Task: estimate the DFT (PBEsol) result for rhombohedral As5 Ga3 In5 Sb3 (space group R3m, #160) ((0001) biaxial strain, ε = -1.2%).
Answer: mean atomic volume 28 A^3/atom

Task: estimate the r2SCAN meta-GGA result for Mn19Ge12 (space group C2).
Answer: mean atomic volume 15 A^3/atom

Q: What does r2SCAN meta-GGA give for monoclinic O6 Os1 Pb2 (space group P21/c, #14)?
A: The mean atomic volume is 16 A^3/atom.

Task: estimate the r2SCAN meta-GGA result for orthorhombic N3 Sc1 Y2 (space group Immm, #71).
Answer: mean atomic volume 14 A^3/atom

Task: estimate the r2SCAN meta-GGA result for tetragonal At2 Cs1 Fr1 (space group P4/mmm, #123).
Answer: mean atomic volume 54 A^3/atom

Q: What does r2SCAN meta-GGA give for Hf5MoFe4 (space group P4/mmm)?
A: The mean atomic volume is 16 A^3/atom.

Q: What does PET-OMAD-S (machine-learned potential) give for Sc4TiVNi6 (space group C2/m) (at 15 GPa)?
A: The mean atomic volume is 13 A^3/atom.

In the lab, B2 La1 Rh3 (P6/mmm) shows a volume of 13.63 Å³/atom (diffraction).
Q: What does r2SCAN meta-GGA give for hexagonal B2 La1 Rh3 (space group P6/mmm, #191)?
A: The mean atomic volume is 14 A^3/atom.

Q: What does r2SCAN meta-GGA give for rhombohedral Cd1 Te7 Zn6 (space group R3m, #160)?
A: The mean atomic volume is 29 A^3/atom.

Q: What does r²SCAN+U give for triclinic LiMn2(PO4)2·2H2O (space group P1, #1)?
A: The mean atomic volume is 10 A^3/atom.

Task: estimate the r2SCAN meta-GGA result for orthorhombic Co1 Cs1 Pu2 S4 (space group Cmcm, #63).
Answer: mean atomic volume 25 A^3/atom

Q: What does r2SCAN meta-GGA give for monoclinic In4 N3 P1 (space group Pm, #6)?
A: The mean atomic volume is 18 A^3/atom.

Task: estimate the r2SCAN meta-GGA result for orthorhombic Mo1 Pd5 (space group Cmmm, #65).
Answer: mean atomic volume 15 A^3/atom

Q: What does r2SCAN meta-GGA give for cubic Cs1 In2 (space group Pm-3m, #221)?
A: The mean atomic volume is 45 A^3/atom.

Task: estimate the r²SCAN+rVV10 result for orthorhombic Ba2 In1 S5 Sb1 (space group Pnma, #62).
Answer: mean atomic volume 28 A^3/atom

Task: estimate the SCAN result for gamma-MoC (space group P-6m2, #187) (uniaxial strain ∥ [1-100]: -1%).
Answer: mean atomic volume 10 A^3/atom

As measured, Cr2 K1 La1 O8 (P21/c) has a volume of 15.01 Å³/atom (diffraction).
Task: estimate the r2SCAN meta-GGA result for monoclinic Cr2 K1 La1 O8 (space group P21/c, #14).
Answer: mean atomic volume 15 A^3/atom

Task: estimate the MACE-MPA-0 (machine-learned potential) result for tetragonal Au2 Ni1 (space group I4/mmm, #139).
Answer: mean atomic volume 16 A^3/atom

Q: What does r2SCAN meta-GGA give for rhombohedral Si3 Sn1 (space group R-3m, #166)?
A: The mean atomic volume is 24 A^3/atom.

Task: estimate the r²SCAN+D3(BJ) result for trigonal Al2 As1 In4 Sb5 (space group P3m1, #156) ((0001) biaxial strain, ε = -1%).
Answer: mean atomic volume 31 A^3/atom

Q: What does r2SCAN meta-GGA give for monoclinic La1 Na2 Np1 S4 (space group P2/m, #10)?
A: The mean atomic volume is 25 A^3/atom.

Task: estimate the DFT (PBEsol) result for tetragonal Au2 Br1 Na3 (space group P4/mmm, #123).
Answer: mean atomic volume 22 A^3/atom

Q: What does r2SCAN meta-GGA give for cubic In5 Mg1 S8 (space group F-43m, #216)?
A: The mean atomic volume is 23 A^3/atom.

When Cr1 P1 Ti1 (P-62m) is measured, the volume is 12.96 Å³/atom (diffraction).
Q: What does r2SCAN meta-GGA give for hexagonal Cr1 P1 Ti1 (space group P-62m, #189)?
A: The mean atomic volume is 13 A^3/atom.